First-principles data

According to HSE06, NaHgRhF6 in P-31c has a calculated E_gap of 3.35 eV.
According to r2SCAN, scheelite-type HfSiO4 in I41/a has a calculated E_gap of 5.43 eV. When HfSiO4 (amorphous) is measured, the band gap is 6.0 eV.
At the HSE06 level, TlZn(SO4)Cl in P2_1/c, no. 14 shows a calculated E_gap of 5.71 eV.
At the HSE06 level, the calcium yttrium niobium oxide Ca2YNbO6 in P2_1/c, no. 14 shows a calculated E_gap of 5.04 eV.
According to HSE06, GaAlB2Sb4 in Cm, no. 8 has a calculated E_gap of 0.62 eV.
At the r2SCAN level, the copper indium gallium telluride Cu2InGaTe4 in I-42m, no. 121 shows a calculated E_gap of 0.28 eV. In experiments on Cu2InGaTe4 (alloy, I-42d), the band gap is 1.27 eV (film, optical absorption).
At the r2SCAN level, the yttrium nickel indium germanide Y3NiIn3Ge2 in P-62m, no. 189 shows a calculated E_gap of 0.00 eV.
According to r2SCAN+U, the thorium vanadium oxide ThV2O6 in C2/m, no. 12 has a calculated E_gap of 1.18 eV.
According to GW (G0W0 from r2SCAN), the cesium calcium hydride Cs2CaH4 in I4/mmm, no. 139 has a calculated E_gap of 5.60 eV.
At the r2SCAN+rVV10 level, Sc2Te2S in Pbcn shows a calculated E_gap of 0.82 eV.
According to RS-DDH, C20H10N2 in P-1, no. 2 (2 GPa) has a calculated E_gap of 1.93 eV.
At the HSE06 level, CdBe2Te3 in Cmc21 shows a calculated E_gap of 2.69 eV.